Compound & Symmetry & System & experiment & Method & Remark & Result \\
\hline
Cd$_{5}$Se$_{3}$Te$_{2}$ & Imm2 & +1.6% isotropic strain within the (010) plane & CdSe0.6Te0.4 (hexagonal, P63mc): band gap 1.55 eV (film, optical absorption) & DFT-HSE06 & - & computed smallest direct gap 1.282 eV; energy relative to the unstrained cell 3.690 meV/atom; mean in-plane stress, positive in tension 1.174 GPa \\
SnPbSTe (010) surface & P2$_{1}$/m & 6.5 Å thick & - & LAK & - & surface ionization energy 4.49 eV \\
ZnLiKP$_{2}$O$_{7}$ & P2$_{1}$/c & - & - & DFT-r2SCAN & - & elongation of the equilibrium shape 1.37; flatness of the equilibrium shape 1.15; share of the equilibrium shape on its main form of face 34 %; mean surface energy of the equilibrium shape 0.542 J/m²; formation energy of a 5 nm particle -2.333 eV per atom \\
β-HgS & - & native mercury interstitial ($\mathrm{Hg_{i}}$), defect formation energy minimized over growth conditions & - & r2SCAN+rVV10 with HSE06 band edges & further charges may be stable; From another starting structure this defect rearranged the whole cell, so a lower form exists, its energies are upper limits, and its levels may be wrong & formation energy with Fermi level in mid gap -0.17 eV \\
Ca3Pd2Sn7 & Cmmm & - & - & DFT-r2SCAN & - & width of hyperbolic range 0.00 eV; mean interband ε2 from 800 to 2500 nm 36 \\
VZrS$_{4}$ (010) surface & Pc & 12.0 Å thick & - & DFT-r2SCAN & - & surface energy 0.81 J/m2 \\
Y8ZnTe4Se3 & R-3m & - & - & r2SCAN+rVV10 & - & interband ε2 (0.5 eV) 43; interband ε2 (0.75 eV) 25; interband ε2 (1 eV) 19; interband ε2 (1.25 eV) 16; interband ε2 (1.5 eV) 9.4; interband ε2 (2 eV) 5.6 \\
Ir$_{4}$Rh$_{2}$RuCo & P2/m & - & - & DFT-r2SCAN & - & field gradient Vzz (Co) -0.76 ×10²¹ V/m²; quadrupole coupling size (Co) 7.68 MHz; highest NQR line (Co) 1.65 MHz; field gradient's asymmetry (Ru) 0.66 \\
SrCo2AsN & Cmcm & - & - & DFT-r2SCAN & - & elastic constant (C44) 57.4 GPa; elastic constant (C55) 79.9 GPa; elastic constant (C66) 65.4 GPa \\
Zr3O & P6322 & - & - & DFT-r2SCAN & - & density of states within about 0.2 eV of the Fermi level 0.652 states/eV per atom; shear modulus (Hill average) 61.72 GPa; Young's modulus (Hill average) 161.6 GPa; elastic constant C11 208.2 GPa; elastic constant C12 121.2 GPa; elastic constant C13 90.78 GPa \\
NiAg$_{2}$GeS$_{4}$ & P1 & - & - & DFT-r2SCAN & - & electrons per atom (filled shells, Ge 4p) 2.2; electrons per atom (filled shells, S 3p) 4.8; band centre from the valence band top (filled shells, S 3p) -3.65 eV \\
Y4TeS2 & R-3m & - & - & r2SCAN+rVV10 & - & electrons per atom (filled shells, S 3p) 4.6; band centre from the Fermi level (filled shells, S 3p) -5.45 eV \\
YBaP$_{2}$O$_{8}$ & P$\bar{3}$m1 & sulfur substitutional on phosphorus ($\mathrm{S_{P}}$), on 1 of 6 sublattice sites & - & DFT-r2SCAN & - & lattice constant a 5.380 Å; lattice constant c 7.664 Å; mean distance from the doped site to its 4 nearest neighbours 1.477 Å; change in volume per atom -0.184 % \\
Hf$_{4}$CO & P2$_{1}$/c & sulfur interstitial ($\mathrm{S_{i}}$) & - & DFT-r2SCAN & - & volume that one added S atom takes up 12.2 Å³; change of the cell's net moment with one S atom added 0.00 μB \\
GaSb & - & He migration by the interstitial mechanism, zinc-blende, charge 0 & - & RPA+ on r2SCAN's orbitals & - & migration barrier (in all three dimensions) 0.58 eV \\
La2Ni4InGa & P-3m1 & - & - & DFT-r2SCAN & - & states at the Fermi level per eV per atom of its element (La 5d) 0.63; states at the Fermi level per eV per atom of its element (La 4f) 0.089; states at the Fermi level per eV per atom of its element (Ni 3d) 0.49; states at the Fermi level per eV per atom of its element (In 5s) 0.034; states at the Fermi level per eV per atom of its element (In 5p) 0.62; states at the Fermi level per eV per atom of its element (Ga 4s) 0.030 \\
Ti3Sb & Pmmn & - & - & DFT-r2SCAN & - & plasma frequency 2.14 eV; rms Fermi velocity 2.01 ×10⁵ m/s; resistivity times mean free path 23.6 ×10⁻¹⁶ Ω m²; lowest plasma frequency 1.09 eV; highest plasma frequency 2.67 eV; resistivity times mean free path along best axis 15.6 ×10⁻¹⁶ Ω m² \\
LiAsF$_{6}$ & R$\bar{3}$ & sulfur substitutional on fluorine ($\mathrm{S_{F}}$) & - & r2SCAN with HSE06 band edges & further charges may be stable & zero phonon line (hole capture at charge -1) 6.07 eV; relaxation energy (hole capture at charge -1) 1.37 eV; mean phonon energy (hole capture at charge -1) 59 meV; lower bound on the Huang Rhys factor (hole capture at charge -1) 23.4; classical barrier to nonradiative capture (hole capture at charge -1) 4.02 eV; emission peak if radiative (hole capture at charge -1) 4.70 eV \\
La2S3 & Pnma & - & a = 7.66, b = 4.22, c = 15.95 Å (diffraction, on the paper's own axes) & revPBE+D3 & - & lattice constant a 7.482 Å; lattice constant b 4.115 Å; lattice constant c 15.630 Å \\
Li$_{2}$C$_{2}$N$_{8}$·2H$_{2}$O & P$\bar{1}$ & - & - & DFT-HSE06 & - & electronic permittivity 2.46; refractive index 1.57; birefringence 0.273; reflectance below the gap 0.049; electronic polarisability 13.8 Å³ per formula unit \\
TbPdCu4 & F-43m & - & - & isotropic Eliashberg theory in PBEsol & - & superconducting temperature by isotropic Eliashberg theory 0.0 K \\
Y$_{5}$CaAs$_{6}$ & C2/m & - & - & r2SCAN+rVV10 & - & interband ε2 (3 eV) 6.3; interband ε2 (5 eV) 8.7 \\
monoclinic CrS & - & - & formation enthalpy -155.65 kJ/mol (monoclinic, 298 K) & optB86b-vdW & - & formation energy -0.57 eV/atom \\
Al$_{4}$Pt$_{3}$RhY$_{2}$ & P$\bar{4}$m2 & - & - & DFT-r2SCAN & - & elastic constant (C11) 160 GPa; elastic constant (C12) 143 GPa; elastic constant (C13) 119 GPa; elastic constant (C33) 179 GPa; elastic constant (C44) 46.3 GPa; elastic constant (C66) 56.5 GPa \\
Rh$_{2}$Ac$_{2}$I & P$\bar{6}$m2 & - & - & r2SCAN+rVV10 & - & states at the Fermi level per eV per atom of its element (Ac 6d) 0.98; states at the Fermi level per eV per atom of its element (Ac 5f) 0.056; states at the Fermi level per eV per atom of its element (Rh 4d) 0.24; states at the Fermi level per eV per atom of its element (I 5p) 0.030 \\
Al$_{7}$YN$_{8}$ & Pmc2$_{1}$ & - & - & DFT-r2SCAN & - & shear modulus 98 GPa; Young's modulus 252 GPa \\
CoAgS$_{2}$ & R$\bar{3}$m & holes & - & r2SCAN with spin–orbit coupling & The undoped crystal's own electrons and holes change the coefficient by 10 μV/K or more up to 10¹⁹ per cm³ at 600 K and up to 10²⁰ at 900 K, and the second set's often at heavier doping and lower temperature too. Those values, of which some even have their sign reversed, hang on the gap, and on giving electrons and holes the same relaxation time. r2SCAN usually makes a gap too narrow. HSE06 gives these bands a gap of 1.23 eV & Seebeck coefficient at 300 K (doping 1e+18 per cm³) 623 μV/K; Seebeck coefficient at 300 K (doping 1e+19 per cm³) 426 μV/K; Seebeck coefficient at 300 K (doping 1e+20 per cm³) 238 μV/K; Seebeck coefficient at 300 K (doping 1e+21 per cm³) 86 μV/K \\
Rb$_{3}$OI & P6$_{3}$/mmc & - & - & r2SCAN+rVV10 & - & bulk modulus 17 GPa \\
B2 TlCl & - & - & C11 40.15 GPa (cubic, single crystal, 298 K), C12 15.3 GPa (single crystal), C44 7.6 GPa (single crystal) & r2SCAN+rVV10 & - & elastic constant (C11) 51.1 GPa; elastic constant (C12) 22.4 GPa; elastic constant (C44) 12.6 GPa \\
HfPd2Ag & I4/mmm & - & - & PET-OMat-S (machine-learned potential) & - & bulk modulus 157 GPa \\
CdZn3S3Te & Cm & - & - & DFT-PBEsol & - & lowest optical phonon at the zone centre (negative if imaginary) 25.73 cm⁻¹ \\
SnGaMg$_{6}$ & P4/mmm & - & - & DFT-r2SCAN & - & interband ε2 (0.5 eV) 36; interband ε2 (0.75 eV) 20; interband ε2 (1 eV) 25; interband ε2 (1.25 eV) 47; interband ε2 (1.5 eV) 32; interband ε2 (2 eV) 32 \\